Calculated properties

KLiO (space group Cmce, no. 64) was studied in HSE06, where its electronic dielectric constant equals 2.73, its refractive index n equals 1.65, its birefringence equals 0.093, its sub-bandgap reflectance equals 0.060 and its αe equals 3.80 Å³ per formula unit.
Co2Si(101) deposited on Ge4As2Te7(0001) was studied in r2SCAN+rVV10, where its shortest interfacial contact distance equals 2.40 Å and its interface dipole potential step ΔV equals 0.258 eV.
BiInSb2Se6 (space group Imm2, no. 44) was studied in HISS, where its calculated bandgap energy equals 0.00 eV.
Pr5Ga3 (space group P4/ncc) was studied in r²SCAN (remark: 4f moments left out), where its d(log moment)/d(log volume) equals 0.63.
BiGaO3 (space group R3c, no. 161) was studied in r²SCAN, where its Froehlich coupling parameter of the electron polaron equals 1.76, its e⁻ polaron binding energy equals 110 meV, its m*_pol (electron) equals 0.77 m0 and its mean polar LO phonon energy equals 61 meV.
Within r²SCAN, Pd2AgAu3 (space group P4/mmm) is found to have an unscreened plasma frequency of 6.62 eV, a Fermi-surface rms average of vF of 8.37 ×10⁵ m/s, a bulk resistivity × electron mean free path of 10.3 ×10⁻¹⁶ Ω m², a lowest free-carrier plasma energy of 5.97 eV, a maximum plasma energy ħω_p of 6.93 eV and a resistivity × MFP along the best axis of 8.86 ×10⁻¹⁶ Ω m².
Sc2TeSe (space group R3m) was studied in r²SCAN, where its DOS at EF with SOC equals 0.12 per eV per atom.
YIn2F4 (space group I4/mmm, no. 139) was studied in r²SCAN, where its per-atom electron population of the occupied F(2p) states equals 5.6 and its occupied F 2p band center relative to the Fermi level equals -5.95 eV.
Within r2SCAN+rVV10, C18H17N3S2 (space group P2_1, no. 4) is found to have a mean atomic volume of 9.8 Å³/atom.
CsLaGeI6 (space group P312, no. 149) was studied in HSE06, where its calculated bandgap energy equals 3.58 eV.
Within r²SCAN, NaCuSnS3 (space group P21/m) is found to have an energy above the hull (EAH) of 49 meV atom⁻¹, a cohesive energy of 3.54 eV/atom, a mass per unit volume of 3.88 g/cm³ and an energy of formation including the spin-orbit interaction of -0.685 eV/atom.
Within r2SCAN+rVV10, C30H24Cl6N4O8Zn2 (space group P-1, no. 2) is found to have a ΔEf of -0.30 eV/atom.
Ba2Ca2BiSbO (space group I4mm) (at 300 K) was studied in r2SCAN+rVV10, where its wavenumber below which modes carry 50% of the heat in a polycrystal with 100 nm grains equals 51 1/cm and its wavenumber below which modes carry 90% of the heat in a polycrystal with 100 nm grains equals 187 1/cm.
Within r²SCAN, Y6Zn2Ga (space group Immm, no. 71) is found to have a spectral width of the indefinite-permittivity range of 0.00 eV and a mean imaginary part of the interband dielectric function from 800 to 2500 nm of 38.
TiF3 (space group Cmmm) was studied in r2SCAN+U shifted to the HSE06 gap, where its zero-frequency electronic refractive index equals 1.49, its electronic dielectric constant equals 2.22, its refractive index at a wavelength of 589 nm equals 1.51, its Δn(λ → ∞) equals 0.007, its birefringence at 589 nm equals 0.011 and its direct absorption onset at α = 1 μm⁻¹ equals 3.02 eV.
Within r²SCAN, V2FeSi (space group Ama2, no. 40) is found to have a net spin moment of 0.00 Bohr magnetons per atom.
ScIn3S6 (space group P2_1/m, no. 11) was studied in r²SCAN, where its mean atomic volume equals 21.0 Å³/atom.
Within r2SCAN+rVV10, C30H20Cd3N14S12 (space group P-1, no. 2) is found to have a calculated bandgap energy of 2.15 eV.
Zr5Ga3S (space group P6_3/mcm, no. 193) was studied in r²SCAN, where its per-atom electron population of the occupied S(3p) states equals 4.4 and its occupied S 3p band center relative to the Fermi level equals -5.66 eV.
chalcopyrite MgSiAs2 (space group I-42d) was studied in HSE06, where its calculated minimum direct energy gap equals 1.813 eV. Measurements on MgSiAs2 (I-42d) find an optical gap of 1.83 eV (at an unstated temperature).
Within r²SCAN, Bi6SnO12 (space group R-3, no. 148) is found to have a mass per unit volume of 9.06 g/cm³.
the InGaP2(001) [zincblende (100)]/Pb2ZrTiO6(110) [perovskite (100)] heterojunction was studied in r2SCAN+rVV10 with HSE06 band edges, where its VBO (InGaP2 relative to Pb2ZrTiO6) equals 1.34 eV.
Fm-3m Pb(110) on Ama2 Sr2GeSe4(100) was studied in r2SCAN+rVV10 with HSE06 band edges (remark: this method failed a lab check: a barrier's change between two metals on one substrate), where its electron barrier height equals 0.537 eV and its hole barrier height equals 2.10 eV.
Within r2SCAN+rVV10, C17H11LaO11 (space group P-1, no. 2) is found to have a ΔEf of -0.74 eV/atom.
Within r²SCAN, PrNiP (space group P6_3/mmc, no. 194) is found to have a Re(ε) at 633 nm of 1.6 and an imaginary relative permittivity (2nk) at 633 nm of 11.
Within r²SCAN, MgCd2Se3 (space group Cmc2_1, no. 36) ((001) biaxial strain, ε = -2%) (remark: without LO-TO splitting) is found to have a maximum zone-center phonon frequency (no LO-TO splitting) of 291 1/cm.
NiRuRh6 (space group P4/mmm, no. 123) was studied in r²SCAN, where its avg. spin mag. moment per Ni (own + induced) equals 1.17 μ_B.
Within r²SCAN, Sc8Ge3SeS4 (space group R-3m) is found to have a scandium 3d density of states at the Fermi energy per eV per scandium atom of 0.38, a germanium 4s density of states at the Fermi energy per eV per germanium atom of 0.001, a germanium 4p density of states at the Fermi energy per eV per germanium atom of 0.10, a selenium 4p density of states at the Fermi energy per eV per selenium atom of 0.048 and a sulfur 3p density of states at the Fermi energy per eV per sulfur atom of 0.043.
La2Ni2O5 (space group P42/m) was studied in r2SCAN+U, where its ratio of bulk to shear moduli (K/G) equals 2.33, its longitudinal sound velocity vL equals 5.87 km s⁻¹, its shear sound velocity equals 3.07 km s⁻¹, its average sound velocity equals 3.43 km s⁻¹, its Debye temperature equals 433 K and its κL,min equals 1.2 W/m-K.
Within r2SCAN+U, LiSrLa7Co2O16 (space group P1) is found to have a modulus of the strontium nuclear quadrupole coupling e²Qq/h of 23.8 MHz and a highest Sr NQR frequency of 3.86 MHz.
orthorhombic zinc monoarsenide (T = 300 K) was studied in r²SCAN, where its wavenumber below which modes carry 50% of the heat in a polycrystal with 100 nm grains equals 46 1/cm and its wavenumber below which modes carry 90% of the heat in a polycrystal with 100 nm grains equals 123 1/cm.
YGa5Al (space group P4/mmm) was studied in HISS, where its electronic DOS in a window of about ±0.4 eV centered on the Fermi energy equals 0.315 states/eV per atom.